compound & symmetry & case & theory & remark & result & measured \\
\hline
P63mc BeO(10-10) on I4/mmm BaO2(001) & - & - & r2SCAN+rVV10 & - & interfacial work of separation 0.531 J/m^2; minimum distance across the interface d$_{min}$ 1.65 Å; interfacial dipole shift 1.02 eV & - \\
Cs$_{2}$RbYF$_{6}$ & Fm$\bar{3}$m, no. 225 & - & DFT-r2SCAN & - & bulk elastic modulus 32 GPa & - \\
RhHg2 & P4/mmm & - & DFT-r2SCAN & - & interband contribution to ε$_{2}$ at 0.5 eV 73; interband contribution to ε$_{2}$ at 0.75 eV 27; interband contribution to ε$_{2}$ at 1 eV 12; interband contribution to ε$_{2}$ at 1.25 eV 8.8; interband contribution to ε$_{2}$ at 1.5 eV 8.3; interband contribution to ε$_{2}$ at 2 eV 6.7 & - \\
Hf(0001)/rock salt-structured SrO(001) & - & - & r2SCAN+rVV10 & this method failed its lab check & interfacial work of separation 1.20 J/m^2; effective work of adhesion min(W$_{sep}$, 2γ_metal) 1.20 J/m^2; contact angle θ 117 ° & - \\
Rb$_{2}$Ni$_{2}$CoS$_{4}$ & Fmmm, no. 69 & - & DFT-r2SCAN & - & convex hull distance ΔE$_{hull}$ 24 meV/atom; crystal binding energy relative to isolated atoms 3.88 eV/atom; density ρ 3.92 g/cm³ & - \\
TiRuIrAl & F$\bar{4}$3m, no. 216 & calculated at 300 K & DFT-r2SCAN & - & lattice component of thermal conductivity (κ$_{l}$) 24 W m-1 K-1; κ$_{L}$ (isotopically pure) 26 W m-1 K-1; lattice contribution to the thermal conductivity with 100 nm grains 13 W m-1 K-1; lattice thermal diffusivity α$_{L}$ 9.1 mm²/s; constant-volume volumetric heat capacity ρc_v 2.66 MJ/(m³ K); heat-capacity-weighted anharmonic linewidth (% of frequency) 0.32 & - \\
Cs5PaF9 & Cmc21 & - & DFT-r2SCAN & - & size of the spin moment per protactinium atom with spin-orbit interaction included 0.76 μB; total spin moment M$_{spin}$ with spin–orbit coupling (SOC) 0.94 μB per formula unit & - \\
FeSi-type CrSi & - & -1.5% uniaxial deformation along [110] & MACE-MPA-0 (machine-learned potential) & - & strain energy 2.288 meV/atom; uniaxial stress (+ tensile, − compressive) -3.837 GPa & - \\
CaNbWO$_{6}$ & Pc, no. 7 & - & r2SCAN+U & - & convex hull distance ΔE$_{hull}$ 100 meV/atom; density ρ 6.04 g/cm³ & - \\
MoNCl3 & P-1 & - & r2SCAN+rVV10 & - & electron band mass 9.70 m_e & - \\
ZrSi2 & Cmcm & at 10 GPa & DFT-r2SCAN & - & V/N 15.6 Å3/atom & ZrSi2 (Cmcm) at ambient pressure: volume = 16.79 Å³/atom (diffraction) \\
Sc$_{5}$Ga$_{2}$Sb$_{2}$ & Cmce, no. 64 & - & DFT-r2SCAN & - & electronic density of states N(E$_{F}$) with SO coupling 0.39 per eV per atom & - \\
alpha-Ti$_{3}$SiC$_{2}$ & - & - & AM05 & - & a 3.036 Å; unit-cell parameter c 17.575 Å & a = 3.065, c = 17.67 Å (powder, XRD) \\
TiNi$_{15}$Ge$_{4}$ & P4/mmm, no. 123 & - & DFT-r2SCAN & - & 4p-projected electron count per Ge site in the occupied bands 3.0; normalized first moment of the occupied Ge 4p projected density of states about E$_{F}$ -4.96 eV & - \\
MgZrS3 & R-3 & - & DFT-r2SCAN & - & formation energy from the elements -1.71 eV/atom & - \\
Y$_{3}$FeB$_{7}$ & Cmcm, no. 63 & - & DFT-r2SCAN & - & Fermi-level DOS projected onto Y 4d orbitals (per eV per Y atom) 0.33; Fermi-level DOS projected onto Fe 3d orbitals (per eV per Fe atom) 0.39; Fermi-level DOS projected onto B 2p orbitals (per eV per B atom) 0.067 & - \\
LiMgCd$_{6}$ & P$\bar{6}$m2, no. 187 & - & DFT-r2SCAN & - & real dielectric function ε$_{1}$(633 nm) -31; ε$_{2}$ at 633 nm 20 & - \\
TiO$_{2}$-II & - & silicon-on-titanium substitution & r2SCAN with HSE06 band edges & - & PL FWHM (300 K, electron capture, initial charge +1) 0.64 eV & - \\
ScPtAgZn & - & film with its surfaces parallel to the (110) planes, thickness ~9 Å, Au replacing the outermost Ag atoms & DFT (LDA) & - & work function 4.33 eV & - \\
BaVS$_{3}$ & Cc, no. 9 & - & DFT-r2SCAN & - & T$_{ord}$ (mean field) 142 K; paramagnetic Curie–Weiss temperature 142 K & - \\
1T-PdSe$_{2}$ & P$\bar{3}$m1, no. 164 & - & DFT-HSE06 & - & theoretical VBM–CBM gap 0.00 eV & PdSe2 (layered pentagonal, Pbca): band gap = 0.5 eV (optical transmission and reflection) \\
monoclinic Sr₄IrCl₃ & P2/c, No. 13 & - & r2SCAN+rVV10 & - & formation energy from the elements -1.64 eV/atom & - \\
Al$_{3}$P$_{2}$As & Imm2, no. 44 & - & MVS & - & m$_{h}$* (harmonic average over directions) 0.405 m_e & - \\
Sr$_{2}$Mo$_{0.25}$Ru$_{0.75}$O$_{4}$ & I4/mmm, no. 139 & random mixed crystal & r2SCAN+U & One of its two starts of the spins gave no result, and may have been far lower, so its energies are only upper limits & formation energy from the elements -2.53 eV/atom & - \\